Calculated properties

| Crystal | Space group | Case | Method | Remark | Result | experiment |
|---|---|---|---|---|---|---|
| Sr4Al2C | I41/amd | - | SevenNet-l3i5 (machine-learned potential) | - | cell volume per atom 31 Å³ per atom | - |
| Nb2Se3 | C2/m | - | r2SCAN meta-GGA | - | computed bandgap 0.0 eV | Nb2Se3 (P21/m): band gap = 0 eV (a metal, no gap) |
| NaInSnBr4 | P21/m | - | r2SCAN+rVV10 | - | formation energy -1.0 eV atom⁻¹ | - |
| TlBiTe2 | R-3m | Bi_{i} | r2SCAN+rVV10 with HSE06 band edges | further charges may be stable | E(+3/+2) - E_VBM 0.31 eV; E_CBM - E(+3/+2) 0.36 eV; E(+2/+1) - E_VBM 0.36 eV; E_CBM - E(+2/+1) 0.30 eV; E(+1/-1) - E_VBM 0.48 eV; E_CBM - E(+1/-1) 0.19 eV | - |
| Cs2HgNbBr6 | R-3m | - | r2SCAN+rVV10 | - | formation energy -1.3 eV atom⁻¹ | - |
| LaCuAg3Si2 | Amm2 | +3% biaxial strain in the (001) plane, other dimensions held | PET-OMat-S (machine-learned potential) | - | strain-induced change in total energy 18.35 meV per atom; average in-plane stress (tensile positive) 4.894 GPa | - |
| ZnMoN2 | P63mc | +3% biaxial strain in the (10-10) plane | r2SCAN+rVV10 | - | density of states N(E) averaged over approximately EF ± 0.2 eV 0.030 states/eV per atom; strain-induced change in total energy 33.07 meV per atom; average in-plane stress (tensile positive) 15.95 GPa | - |
| Nb2IrGa3 | P63/mmc | - | r2SCAN meta-GGA | - | bulk modulus 194 GPa | - |
| SrCa2ZnO4 | Cmcm | - | r2SCAN meta-GGA | - | conduction-band effective mass 0.43 m_0 | - |
| SrNiYTaO6 | F-43m | - | SCAN+rVV10 | - | net magnetic moment μ 0.2 μB/atom | - |
| Nb3SiN | Cmcm | - | r2SCAN meta-GGA | metallic, and in good metals electrons carry most of the heat | ratio of bulk to shear moduli (K/G) 1.93; longitudinal sound velocity vL 7.32 km s⁻¹; sound velocity vT (shear mode) 4.05 km s⁻¹; average acoustic velocity 4.51 km s⁻¹; TD 556 K; κ_min 1.5 W/m-K | - |
| Bi3Mn2O7 | Cm | - | HSE06 hybrid DFT | - | computed bandgap 1.6 eV | - |
| Au3Bi | R-3m | - | r2SCAN meta-GGA | - | volume-normalized absorption cross section of a small nanosphere in water (400–700 nm) 13 μm²/μm³; volume-normalized absorption cross section of a small nanosphere in water (700–1350 nm) 3.9 μm²/μm³ | - |
| Ti2VPt | P42/mmc | - | r2SCAN meta-GGA | - | magnitude of CQ(V) 0.959 MHz; highest nuclear quadrupole resonance frequency of vanadium 0.205 MHz | - |
| BaSm2PtO5 | P4/mbm | Pm on Sm's site, in the growth that favours it most | r2SCAN with HSE06 band edges | further charges may be stable | ΔEf(q = 0) with the Fermi energy at the VBM -0.08 eV | - |
| cubic CsSnCl3 | Pm-3m | (110) surface | r2SCAN+rVV10 | - | VBM depth below vacuum 5.0 eV | CsSnCl3 (Pm-3m): surface ionisation energy = 6.44 eV (film, UPS aligned with DFT DOS) |
| Sr2AuZnSn2 | P-6m2 | - | r2SCAN meta-GGA | - | reflectance at a wavelength of 450 nm 44 %; reflectance at a wavelength of 550 nm 56 %; reflectance at a wavelength of 633 nm 44 %; reflectance at a wavelength of 650 nm 47 % | - |
| P-3m1 MgBr2(0001) on R-3m Bi2Te2Se(0001) | - | - | r2SCAN+rVV10 with HSE06 band edges | - | VBM of MgBr2 relative to Bi2Te2Se -2.49 eV; CBM of MgBr2 relative to Bi2Te2Se 2.67 eV | - |
| C5H12CuIN2S | P-1 | holes | r2SCAN + spin-orbit coupling | The holes are so heavy that they may hop rather than move in bands, which the calculation assumes | 600 K Seebeck coefficient when doped to 1e+18 carriers per cubic centimeter 760 μV K⁻¹; 600 K Seebeck coefficient when doped to 1e+19 carriers per cubic centimeter 562 μV K⁻¹; 600 K Seebeck coefficient when doped to 1e+20 carriers per cubic centimeter 364 μV K⁻¹; 600 K Seebeck coefficient when doped to 1e+21 carriers per cubic centimeter 168 μV K⁻¹ | - |
| Zn5Ga | P-62m | - | r2SCAN meta-GGA | - | free-carrier plasma energy without interband screening 8.15 eV; minimum unscreened plasma energy over polarizations 7.29 eV; energy of the lowest plasmon mode 12.67 eV; localised surface plasmon Q factor (−ε1/ε2) for 633 nm light 0.32; solar energy absorption of an opaque layer 22 %; T_vis of a 10 nm film 7 % | - |
| MnHfTe4 | P2/m | - | r2SCAN+rVV10 | - | plasma frequency ωp 2.91 eV; rms electron group velocity at EF 4.54 ×10⁵ m/s; ρ0 × λ 29.2 ×10⁻¹⁶ Ω m²; plasma frequency along the direction where it is lowest 2.28 eV; maximum plasma frequency 3.32 eV; ρλ product along the best axis 22.2 ×10⁻¹⁶ Ω m² | - |
| Sr2Ru7B8 | P42/m | - | r2SCAN meta-GGA | - | elastic stiffness constant C16 7.0 GPa | - |
| Rh6CuNiAl4 | I4/mmm | -0.75% biaxial strain in the (100) plane | PBEsol+DMFT | - | largest long-lived d-shell local moment in the paramagnetic state 0.775 Bohr magnetons; largest equal-time local magnetic moment of any d shell 1.150 Bohr magnetons | - |
| diamond-cubic Ge | Fd-3m | In on Ge's site next to S on Ge's site | HSE06 hybrid DFT | - | complex binding energy ((In_{Ge}–S_{Ge})⁺¹ from In_{Ge}⁻¹ + S_{Ge}⁺², energy cost of separating the pair) 1.30 eV; complex binding energy ((In_{Ge}–S_{Ge})⁰ from In_{Ge}⁻¹ + S_{Ge}⁺¹, energy cost of separating the pair) 1.04 eV | - |